Simulation summary

Q: What does PBEsol on HSE06 bands+SOC give for cubic BAs (F-43m)?
A: The directionally averaged electron mobility at 300 K is 1358 cm2/V·s and the orientation-averaged mobility of holes at 300 K is 2146 cm2/V·s.

In experiments on Mg2Si (Fm-3m), the electron mobility is 406 cm²/(V s) (single crystal, 8e+16 carriers per cm³, 300 K, Hall mobility, n-type, undoped). In experiments on unstrained Mg2Si (Fm-3m), the hole mobility is 65 cm²/(V s) (300 K, Hall mobility).
Q: What does PBEsol on HSE06 bands+SOC give for Mg2Si (Fm-3m) (+1% uniaxial strain along [111])?
A: The directionally averaged electron mobility at 300 K is 485.1 cm2/V·s, the electron mobility along the stress direction at 300 K is 608.8 cm2/V·s, the average μ_e perpendicular to the stress direction at T = 300 K is 423.2 cm2/V·s, the orientation-averaged mobility of holes at 300 K is 172.6 cm2/V·s, the μ_h along the stress axis at 300 K is 79.07 cm2/V·s and the mean hole mobility transverse to the applied stress at 300 K is 219.3 cm2/V·s.

As measured, BN (cubic, F-43m) has a hole mobility of 500 cm²/(V s) (5e+18 carriers per cm³, Hall mobility, p-type). As measured, BN (zincblende, F-43m) has an electron mobility of 200 cm²/(V s) (n-type, highest achieved, donor density 6e16 cm-3).
Task: estimate the PBEsol on HSE06 bands+SOC result for c-BN (-1% (111) biaxial strain).
Answer: directionally averaged electron mobility at 300 K 1314 cm2/V·s, average electron mobility in the strained plane at 300 K 1344 cm2/V·s, mobility of electrons along the normal to the strained plane at T = 300 K 1254 cm2/V·s, orientation-averaged mobility of holes at 300 K 453.0 cm2/V·s, average μ_h in the strain plane at 300 K 558.8 cm2/V·s and hole drift mobility perpendicular to the plane of strain (T = 300 K) 241.3 cm2/V·s

In the lab, AlAs (F-43m) shows an electron mobility of 280 cm²/(V s) (zincblende, 300 K) and a hole mobility of 100 cm²/(V s) (300 K).
Task: estimate the PBEsol on HSE06 bands+SOC result for zinc blende AlAs (F-43m).
Answer: directionally averaged electron mobility at 300 K 459.9 cm2/V·s and orientation-averaged mobility of holes at 300 K 188.4 cm2/V·s